Computed values

According to r2SCAN meta-GGA, tetragonal Y2RhIrB2N2 in P-4m2, No. 115 has an atomic volume of 12.8 A^3/atom.
At the MACE-MPA-0 (machine-learned potential) level, Be2HgZn3Te6 in P3m1 shows an atomic volume of 28.5 A^3/atom.
According to r2SCAN meta-GGA, CrGe in P213 has an atomic volume of 14.7 A^3/atom.
According to r2SCAN meta-GGA, tetragonal Sr2Ni3RhSn4 in P-4m2, No. 115 has an atomic volume of 21.1 A^3/atom.
According to r2SCAN meta-GGA, tetragonal AlHfZn in I4mm, No. 107 has an atomic volume of 16.9 A^3/atom.
At the HSEsol level, Cd32SnSe23S8 in Cm shows an atomic volume of 27.3 A^3/atom.
According to r2SCAN+D3(BJ), trigonal Ga7AlTeSe7 in P3m1, No. 156 (at 1 GPa) has an atomic volume of 24.5 A^3/atom.
According to OFR2, PdPtSb2 in P-3m1 has an atomic volume of 20.4 A^3/atom.
At the r2SCAN meta-GGA level, hexagonal rhenium(VI) oxide in P6/mmm, No. 191 shows an atomic volume of 14.4 A^3/atom. Measurements on ReO3 (Pm-3m) find a volume of 13.02 Å³/atom (diffraction).
At the DFT (PBEsol) level, orthorhombic IrCu2Al4 in Cmmm, No. 65 shows an atomic volume of 14.3 A^3/atom.
According to r2SCAN meta-GGA, tetragonal Fe2CoPtNi2 in P4mm, No. 99 (-1.6% biaxial strain in the (110) plane) has an atomic volume of 11.9 A^3/atom.
According to r2SCAN+rVV10, orthorhombic PdSe8Cl2 in Pbca, No. 61 has an atomic volume of 26.9 A^3/atom.
According to r2SCAN meta-GGA, V3Ru2Pt3 in Immm has an atomic volume of 14.2 A^3/atom.
According to r2SCAN meta-GGA, tetragonal CrNi2Zn in P4/mmm, No. 123 has an atomic volume of 11.6 A^3/atom.
At the r2SCAN meta-GGA level, Mg2PdZnGa in P21/m shows an atomic volume of 17.0 A^3/atom.
According to DFT (PBEsol), orthorhombic BaYLiTe3 in Cmcm, No. 63 has an atomic volume of 31.0 A^3/atom.
According to rev-vdW-DF2, rhombohedral SiCl3 in R-3, No. 148 (at 0.5 GPa) has an atomic volume of 27.0 A^3/atom.
According to rVV10, monoclinic Ge2H7NS in Cc, No. 9 has an atomic volume of 13.0 A^3/atom.
According to DFT (PBEsol), trigonal Al3NAs2 in P3m1, No. 156 has an atomic volume of 18.3 A^3/atom.
According to r2SCAN meta-GGA, La3Mg3Ir in Fd-3m has an atomic volume of 30.1 A^3/atom.
According to DFT (PBEsol), La4WSe2S in Fmmm has an atomic volume of 26.7 A^3/atom.
At the r2SCAN meta-GGA level, Mn3Ga in Pmm2 shows an atomic volume of 14.7 A^3/atom.
According to r2SCANh, monoclinic Na7Co2O6 in C2/c, No. 15 has an atomic volume of 13.9 A^3/atom. When it is measured, the volume is 14.47 Å³/atom (diffraction).
According to HSE06 hybrid DFT, orthorhombic Ba3GeS5 in Pnma, No. 62 has an atomic volume of 28.0 A^3/atom. In experiments on Ba3GeS5 (Pnma), the volume is 27.49 Å³/atom (296 K, diffraction).